[a fit to the RPA's screening (on r2SCAN's bands)] orthorhombic Na2Si2O5 (Ccc2): screening parameter μ = 1.34 Å⁻¹
[DFT-r2SCAN] Rh6Sn4B (P-6m2): mass density = 9.67 g/cm3, atomization energy per atom = 5.01 eV/atom, electronic DOS g(EF) = 0.55 per eV per atom
[DFT-HSE06] tetragonal InLiO2 (I41/amd): calculated Eg^dir = 4.17 eV
[DFT-PBE] orthorhombic CoMgY2 (Pmn21): volume per atom = 24 Å^3/atom
[r2SCAN+D4] monoclinic P4NH3 (Cm): net spin moment = 0.0 μB/atom
[DFT-PBE] TaMoN2 (P4/mmm): volume per atom = 10 Å^3/atom
[DFT-r2SCAN] cubic PdCo3N (Pm-3m): net spin moment = 1.1 μB/atom
[DFT-r2SCAN] PmHg6Zn (Fm-3m) (remark: 4f moments left out; the magnetic order is undecided): largest atomic magnetic moment = 0.18 Bohr magnetons, magnetization = 0.04 T, abs(P(EF)) = 12 %, energy advantage of parallel spin alignment over the best alternative arrangement = 3 meV per magnetic atom
[DFT-PBEsol] cubic BiCs3 (Fm-3m): lowest optical-branch frequency at the BZ center (negative for an imaginary mode) = 33.16 cm-1
[a study of an altermagnet's splitting in HSE06 (with r2SCAN+U's k-mesh correction)] orthorhombic Fe2MnO2F4 (Pbcn) (remark: from a coarse k-mesh): mean AM spin splitting at the HSE06 level = 0.003 eV
[DFT-HSE06] TiRuTe (F-43m): calculated minimum direct band gap = 1.849 eV
[DFT-r2SCAN] hexagonal Si5O13B2 (P-6): net spin moment = 0.0 μB/atom
[DFT-PBEsol] villiaumite (NaF): Voigt–Reuss–Hill shear modulus = 32.22 GPa, Young's modulus (Voigt–Reuss–Hill average) = 79.57 GPa, C11 = 105.8 GPa, C12 = 22.16 GPa, C44 = 27.03 GPa, highest Γ-point phonon frequency of the simulation cell = 285.1 cm-1; vs experiment: shear modulus = 31.4 GPa, Young's modulus = 79.01 GPa (single crystal), C11 = 96.3 GPa (single crystal, 300 K), C12 = 23.8 GPa, C44 = 28.2 GPa (NaCl type, single crystal, 298 K)
[DFT-r2SCAN] monoclinic VRa2O3F3 (Cm): mass density = 6.79 g/cm3, decomposition energy ΔEd (compound minus competing phases) = 22 meV atom⁻¹, atomization energy per atom = 5.51 eV/atom
[DFT-PBE] orthorhombic Pb4SSe3 (Imma) (remark: doubtful: it includes the strain energy of another functional's geometry): E − E(P4/mmm ordering) = -0.767 meV atom⁻¹
[r2SCAN, from the optical spectrum] TaNiP (Pnma): Drude plasma frequency = 2.41 eV